Compound  Symmetry  Method  Result  expt.
monoclinic GeSb$_2$O$_7$  C2/c  r2SCAN+rVV10  calculated minimum direct energy gap 1.61 eV  -
orthorhombic YCuSe$_2$  Pnma  HSE06 hybrid DFT  calculated minimum direct energy gap 2.26 eV; calculated fundamental gap including spin–orbit effects 2.15 eV  -
Ca4RuO6  R-3c  HSE06 hybrid DFT  calculated minimum direct energy gap 1.94 eV; calculated fundamental gap including spin–orbit effects 1.86 eV  -
monoclinic C$_{14}$H$_8$Br$_2$  C2/c  HSE06 hybrid DFT  calculated minimum direct energy gap 3.61 eV; calculated fundamental gap including spin–orbit effects 3.56 eV  -
orthorhombic Ca$_2$TiSe$_4$  Pbca  r2SCAN meta-GGA  calculated minimum direct energy gap 0.40 eV  -
Li2In2SiSe6  Cc  DFT (PBE)  calculated minimum direct energy gap 1.50 eV  band gap = 2.54 eV (powder)
trigonal Pa$_3$TeBr$_7$  P3m1  r2SCAN+rVV10  calculated minimum direct energy gap 0.58 eV; calculated fundamental gap including spin–orbit effects 0.44 eV  -
monoclinic TlBS$_3$  P2$_1$/c  HSE06 hybrid DFT  calculated minimum direct energy gap 2.80 eV; calculated fundamental gap including spin–orbit effects 2.46 eV; calculated smallest same-k valence-to-conduction gap with SOC 2.68 eV  -
monoclinic CaNiOTe  P2$_1$/m  HSE06 hybrid DFT  calculated minimum direct energy gap 1.54 eV; calculated fundamental gap including spin–orbit effects 1.26 eV  -
monoclinic Sr$_2$CaNbO$_6$  C2/m  HSE06 hybrid DFT  calculated minimum direct energy gap 0.11 eV  -
Lu2Cu2O5  Pna21  HSE06 hybrid DFT  calculated minimum direct energy gap 3.66 eV  -
rhombohedral Cs$_5$AuBi$_2$  R-3m  HSE06 hybrid DFT  calculated minimum direct energy gap 1.57 eV; calculated fundamental gap including spin–orbit effects 0.84 eV; calculated smallest same-k valence-to-conduction gap with SOC 1.18 eV  -